Reported measurements

## Nb3S4 (hexagonal, P63/m, 14 atoms per cell)
Experimental results
unit cell volume: 268.3 Å³, or 19.16 Å³ per atom

## Nb (bcc, Im-3m, 2 atoms per cell, 298 K)
Experimental results
unit cell volume: 35.96 Å³, or 17.98 Å³ per atom

## Pb (Fm-3m, 4 atoms per cell)
Experimental results
unit cell volume: 122 Å³, or 30.51 Å³ per atom

## Ag2Hg7P8I6 (C2/m, Z = 2, 173 K, diffraction)
Experimental results
unit cell volume: 1182 Å³, or 25.70 Å³ per atom

## C (Immm, 120 atoms per cell, diffraction)
Experimental results
unit cell volume: 1236 Å³, or 10.30 Å³ per atom

## RuS2 (laurite, Pa-3, Z = 4, artificial crystals, X-ray diffraction)
Experimental results
unit cell volume: 172.8 Å³, or 14.40 Å³ per atom

## ErSi2 (AlB2 type, P6/mmm, 3 atoms per cell)
Experimental results
unit cell volume: 50.82 Å³, or 16.94 Å³ per atom

## Na3H2OsO6 (P21/m, Z = 2, 293 K, diffraction)
Experimental results
unit cell volume: 280.9 Å³, or 11.71 Å³ per atom

## Ga3Nb (D022, I4/mmm, 8 atoms per cell)
Experimental results
unit cell volume: 125.4 Å³, or 15.68 Å³ per atom

## Sr2NiWO6 (I4/m, Z = 2, powder, X-ray diffraction)
Experimental results
unit cell volume: 244.8 Å³, or 12.24 Å³ per atom

## Bi2Se3 (rhombohedral, quintuple-layer structure, R-3m, hexagonal axes, 15 atoms per cell, single crystal, hexagonal setting, X-ray diffraction)
Experimental results
unit cell volume: 422.3 Å³, or 28.15 Å³ per atom

## Cs2CoCl4 (orthorhombic Pnam, Pnma, Z = 4, single crystal, Pnam setting, single-crystal X-ray diffraction)
Experimental results
unit cell volume: 938.1 Å³, or 33.51 Å³ per atom

## C7H11O4PS (P-1, 48 atoms per cell, 295 K, diffraction)
Experimental results
unit cell volume: 487.2 Å³, or 10.15 Å³ per atom

## CeB2C2 (P4/mbm, Z = 2, neutron powder diffraction)
Experimental results
unit cell volume: 112.2 Å³, or 11.22 Å³ per atom

## NaCu4Sb2 (CaCu4P2 type, R-3m, hexagonal axes, Z = 3)
Experimental results
unit cell volume: 399.8 Å³, or 19.04 Å³ per atom

## CdSiAs2 (chalcopyrite, I-42d, 16 atoms per cell, 298 K)
Experimental results
unit cell volume: 376.8 Å³, or 23.55 Å³ per atom

## Rb2ThSi3O9 (P63/m, Z = 2, 293 K, diffraction)
Experimental results
unit cell volume: 490.2 Å³, or 16.34 Å³ per atom

## Pr5Co2B6 (R-3m, hexagonal axes, Z = 3, 298 K)
Experimental results
unit cell volume: 637.5 Å³, or 16.35 Å³ per atom

## HCNO (C2/c, 48 atoms per cell, diffraction)
Experimental results
unit cell volume: 471.5 Å³, or 9.82 Å³ per atom

## SiB4 (rhombohedral, R-3m, hexagonal axes, 45 atoms per cell)
Experimental results
unit cell volume: 443.1 Å³, or 9.85 Å³ per atom

## PrAs (NaCl type, Fm-3m, Z = 4)
Experimental results
unit cell volume: 217 Å³, or 27.12 Å³ per atom

## ZnFe2O4 (spinel, Fd-3m, 56 atoms per cell)
Experimental results
unit cell volume: 596.1 Å³, or 10.64 Å³ per atom

## Si2W (I4/mmm, Z = 2, diffraction)
Experimental results
unit cell volume: 80.87 Å³, or 13.48 Å³ per atom

## ZnO (rock-salt (NaCl), Fm-3m, Z = 4, metastable, retained after pressure release, energy-dispersive X-ray diffraction)
Experimental results
unit cell volume: 78.4 Å³, or 9.80 Å³ per atom